DFT results

compound	symmetry	functional	result	experiment
C13H16N2O2	Cc	r²SCAN+rVV10 shifted to the HSE06 gap	refractive index at long wavelengths 1.75; electronic permittivity 3.07; refractive index at 589 nm 1.81; birefringence at long wavelengths 0.077; birefringence at 589 nm 0.078; Abbe number 19	-
Li4US4	C2/m	r²SCAN shifted to the HSE06 gap	refractive index at long wavelengths 2.08; electronic permittivity 4.32; refractive index at 589 nm 2.18; birefringence at long wavelengths 0.180; birefringence at 589 nm 0.279; onset of direct absorption at 1 per μm 3.03 eV	-
Ca3YRhO6	R-3c	r²SCAN shifted to the HSE06 gap	refractive index at long wavelengths 2.05; electronic permittivity 4.22; refractive index at 589 nm 2.10; birefringence at long wavelengths 0.109; birefringence at 589 nm 0.120; Abbe number 30	-
K3Mg2SbO6	C2/m	r²SCAN shifted to the HSE06 gap	refractive index at long wavelengths 1.74; electronic permittivity 3.04; refractive index at 589 nm 1.77; birefringence at long wavelengths 0.023; birefringence at 589 nm 0.024; Abbe number 47	-
USnBr6	P-1	r²SCAN+rVV10 shifted to the HSE06 gap	refractive index at long wavelengths 1.97; electronic permittivity 3.89; refractive index at 589 nm 2.04; birefringence at long wavelengths 0.086; birefringence at 589 nm 0.104; onset of direct absorption at 1 per μm 3.23 eV	-
Rb3CeTb2S6	C2/m	r²SCAN+rVV10 shifted to the HSE06 gap	refractive index at long wavelengths 2.00; electronic permittivity 4.00; refractive index at 589 nm 2.05; birefringence at long wavelengths 0.078; birefringence at 589 nm 0.090; Abbe number 26	-
C12H4Cl8CrN2	C2/c	r²SCAN+rVV10 shifted to the HSE06 gap	refractive index at long wavelengths 2.11; electronic permittivity 4.47; refractive index at 589 nm 2.75; birefringence at long wavelengths 0.556; birefringence at 589 nm 1.257; onset of direct absorption at 1 per μm 2.16 eV	-
PmSnSbO6	P-31c	r²SCAN shifted to the HSE06 gap	refractive index at long wavelengths 1.87; electronic permittivity 3.49; refractive index at 589 nm 1.90; birefringence at long wavelengths 0.038; birefringence at 589 nm 0.039; Abbe number 46	-
colemanite (CaB3O4(OH)3·H2O)	-	r²SCAN shifted to the HSE06 gap	refractive index at long wavelengths 1.59; electronic permittivity 2.52; refractive index at 589 nm 1.60; birefringence at long wavelengths 0.035; birefringence at 589 nm 0.036; Abbe number 88	refractive index = 1.592 (colemanite, at 589 nm), size of the birefringence = 0.028 (colemanite, single crystal, at 589 nm, natural mineral, gamma minus alpha)
BiCl2F	Immm	r²SCAN+rVV10 shifted to the HSE06 gap	refractive index at long wavelengths 2.03; electronic permittivity 4.11; refractive index at 589 nm 2.10; birefringence at long wavelengths 0.384; birefringence at 589 nm 0.435; Abbe number 19	-
Cs2KNpO5	Immm	r²SCAN shifted to the HSE06 gap + SOC	refractive index at long wavelengths 1.86; electronic permittivity 3.47; refractive index at 589 nm 1.92; birefringence at long wavelengths 0.033; birefringence at 589 nm 0.034; onset of direct absorption at 1 per μm 2.84 eV	-
GdHI2	P63/mmc	r²SCAN+rVV10 shifted to the HSE06 gap	refractive index at long wavelengths 2.24; electronic permittivity 5.02; refractive index at 589 nm 2.32; birefringence at long wavelengths 0.016; birefringence at 589 nm 0.024; Abbe number 21	-
K3GdCl6	R-3	r²SCAN+rVV10 shifted to the HSE06 gap	refractive index at long wavelengths 1.55; electronic permittivity 2.42; refractive index at 589 nm 1.57; birefringence at long wavelengths 0.000; birefringence at 589 nm 0.001; Abbe number 55	-
veszelyite (Cu2Zn(PO4)(OH)3·2H2O)	-	r²SCAN shifted to the HSE06 gap	refractive index at long wavelengths 1.63; electronic permittivity 2.65; refractive index at 589 nm 1.65; birefringence at long wavelengths 0.056; birefringence at 589 nm 0.062; Abbe number 49	-
BiCrO4Cl	C2/m	r²SCAN shifted to the HSE06 gap	refractive index at long wavelengths 2.27; electronic permittivity 5.15; refractive index at 589 nm 2.40; birefringence at long wavelengths 0.178; birefringence at 589 nm 0.201; Abbe number 12	-
NaBiCd2Cl8	P2/m	r²SCAN shifted to the HSE06 gap + SOC	refractive index at long wavelengths 1.97; electronic permittivity 3.88; refractive index at 589 nm 2.06; birefringence at long wavelengths 0.033; birefringence at 589 nm 0.030; Abbe number 14	-
CaFeF6	P-1	r²SCAN+U shifted to the HSE06 gap	refractive index at long wavelengths 1.64; electronic permittivity 2.68; refractive index at 589 nm 1.72; birefringence at long wavelengths 0.122; birefringence at 589 nm 0.129; onset of direct absorption at 1 per μm 2.29 eV	-
tetradymite-type Bi2Te2Se	R-3m	r²SCAN+rVV10 shifted to the HSE06 gap	refractive index at long wavelengths 4.53; electronic permittivity 20.5; refractive index at 589 nm 6.62; birefringence at long wavelengths 0.282; birefringence at 589 nm 1.127; onset of direct absorption at 1 per μm 1.12 eV	-
Ba4ZrAs4	P42/nmc	r²SCAN+rVV10 shifted to the HSE06 gap	refractive index at long wavelengths 2.86; electronic permittivity 8.15; refractive index at 589 nm 3.57; birefringence at long wavelengths 0.052; birefringence at 589 nm 0.186; onset of direct absorption at 1 per μm 1.59 eV	-
C16H13ClO2S	P-1	r²SCAN+rVV10 shifted to the HSE06 gap	refractive index at long wavelengths 1.91; electronic permittivity 3.64; refractive index at 589 nm 2.01; birefringence at long wavelengths 0.576; birefringence at 589 nm 0.734; Abbe number 11	-
Cs2Be2AsP	Cm	r²SCAN+rVV10 shifted to the HSE06 gap	refractive index at long wavelengths 2.39; electronic permittivity 5.72; refractive index at 589 nm 2.65; birefringence at long wavelengths 0.397; birefringence at 589 nm 0.626; onset of direct absorption at 1 per μm 2.70 eV	-
Ca2MgH6	P-3m1	r²SCAN shifted to the HSE06 gap	refractive index at long wavelengths 2.09; electronic permittivity 4.37; refractive index at 589 nm 2.18; birefringence at long wavelengths 0.028; birefringence at 589 nm 0.035; Abbe number 16	-
BaNi(PO4)2	P-3	r²SCAN+U shifted to the HSE06 gap	refractive index at long wavelengths 2.19; electronic permittivity 4.79; refractive index at 589 nm 2.50; birefringence at long wavelengths 0.065; birefringence at 589 nm 0.101; Abbe number 2.9	-
tin(II) sulfide	R3m	r²SCAN+rVV10 shifted to the HSE06 gap	refractive index at long wavelengths 5.95; electronic permittivity 35.4; refractive index at 589 nm 4.76; birefringence at long wavelengths 0.124; birefringence at 589 nm 0.122; onset of direct absorption at 1 per μm 0.28 eV	SnS (Pnma): electronic permittivity = 14 (single crystal, along c, 300 K, oscillator fit to polarised far-infrared reflectivity); SnS (orthorhombic): refractive index = 3.6 (single crystal, infrared, extrapolated to zero wavelength, excluding lattice and free-carrier parts, infrared reflection)